First-principles data

Crystal, Space group, System, observed, Method, Remark, Result
W2Ir9Pd, P4/mmm, -, -, DFT (r2SCAN), -, average interband contribution to Im(ε) in the 800–2500 nm range 64
orthorhombic perovskite CaHfO3, -, -, -, DFT (r2SCAN), -, hole effective mass along [010] 0.71 m_0; hole effective mass along [001] 3.1 m_0; mh* (∥ a) 3.6 m_0
τ-MnAl, P4/mmm, "+1% uniaxial strain along [100], other dimensions held", -, hybrid DFT (HSE06), -, magnetic moment per atom 1.84 μB/atom
HfCo2Ir, P4/mmm, -, -, DFT (r2SCAN), -, N(EF) 0.66 per eV per atom
rhombohedral CdSn2Br6, R-3m, -, -, r²SCAN+rVV10, -, electron effective mass m* 0.39 m_0
Cs3WH8, I-42m, -, -, DFT (r2SCAN), -, effective mass of conduction electrons within the a–b plane 2.2 m_0; electron effective mass along c 2.1 m_0
monoclinic La3Rh2Al4, C2/m, -, -, DFT (r2SCAN), -, electric field gradient Vzz at Rh 4.72 ×10²¹ V/m²; EFG asymmetry parameter η at the Rh site 0.98
a-O0.6667Hf0.1667Si0.1667, -, "native O interstitial, mean over sites", -, hybrid DFT (HSE06), this method missed its lab check; a learned potential made the glass; only 1 of 6 sites gave a value, "unrelaxed charge transition level from E_VBM, 0 → -1 in the 0 geometry 6.21 eV; E_CBM − ε_vert(0→-1) -0.29 eV; unrelaxed charge transition level from E_VBM, -1 → 0 in the -1 geometry 0.10 eV; E_CBM − ε_vert(-1→0) 5.83 eV"
"LaSc0.5In0.5O3–Ba0.5Pb0.5ZrO3 heterointerface, coherently strained to (001)-oriented LaSc0.5In0.5O3", -, -, -, a dielectric-dependent hybrid+SOC, -, valence-band edge of LaSc0.5In0.5O3 above that of Ba0.5Pb0.5ZrO3 -0.536 eV; theoretical energy gap of LaSc0.5In0.5O3 6.361 eV; theoretical energy gap of Ba0.5Pb0.5ZrO3 4.193 eV
monoclinic Sr3WO6, C2/m, -, -, DFT-PBEsol, -, incompressibility 113 GPa
tetragonal Ga2TeSe2, I41md, N at the Se position, -, hybrid DFT (HSE06), further charges may be stable, acceptor ionization energy (-1/0) 0.54 eV; transition level ε(-1/0) measured down from the CBM 1.98 eV
C12H12Eu2O16, P-1, -, -, r²SCAN+rVV10, -, magnetic moment per atom 0.14 μB/atom
rhombohedral LaLiSTe, R-3m, +1.5% biaxial strain in the (10-10) plane, -, HSE12s, -, lowest Γ-point phonon frequency excluding acoustic modes (imaginary reported as negative) 53.14 1/cm
tetragonal AuCuGa2Te4, I-42m, -, -, PET-MAD-S 1.6+D3(BJ) (machine-learned potential), -, volume per atom 28.2 Å^3/atom
Ca5Sb3, P63/mcm, -, -, r²SCAN+rVV10, -, αs (opaque sample) 64 %; luminous transmittance T_lum for a 10 nm thin film 35 %; width of the photon-energy range with hyperbolic dispersion 0.00 eV; average interband contribution to Im(ε) in the 800–2500 nm range 2.8
1L-MgAl2S4/1L-PdSe2, -, -, -, r²SCAN+rVV10, -, interlayer binding energy 12.5 meV/Å²; vertical distance between the layers 3.37 Å; interface dipole -0.119 eV
Pt(100) on top of Sr2TiO4(001), -, -, -, r²SCAN+rVV10 with HSE06 band edges, this method failed a lab check: a barrier's change between two metals on one substrate, Schottky barrier to the conduction band 0.487 eV; Schottky barrier to the valence band 3.05 eV
orthorhombic LaGaO3, Pnma, +3% shear strain between [001] and [010], -, DFT-PBEsol, -, lowest Γ-point phonon frequency excluding acoustic modes (imaginary reported as negative) 74.15 1/cm
orthorhombic SrTa2O4, Pmmn, -, -, DFT (r2SCAN), -, volume per atom 13.3 Å^3/atom
(10-11) rhombohedral CaZrO3 surface, R-3c, "CaO termination above O, from the bulk band edges", -, DFT (r2SCAN), -, E_vac − E_VBM 6.28 eV
hexagonal La2Ni2AsP, P-6m2, -, -, DFT (r2SCAN), -, formation energy per atom -1.22 eV per atom
Ba2BiInS5, Cmc21, -, "volume = 27.36 Å³/atom (293 K, diffraction)", r²SCAN+rVV10, -, volume per atom 27.2 Å^3/atom
tetragonal Mg3NbPt12, P4/mmm, -, -, DFT (r2SCAN), -, "ε″ (interband, 3 eV) 16; ε″ (interband, 5 eV) 5.8"
MgCd4S5, R3m, "F on S's site, site 3a at 0 0 0.35", -, hybrid DFT (HSE06), further charges may be stable, transition level ε(-1/+1) measured from the VBM 2.31 eV; transition level ε(-1/+1) measured down from the CBM 0.08 eV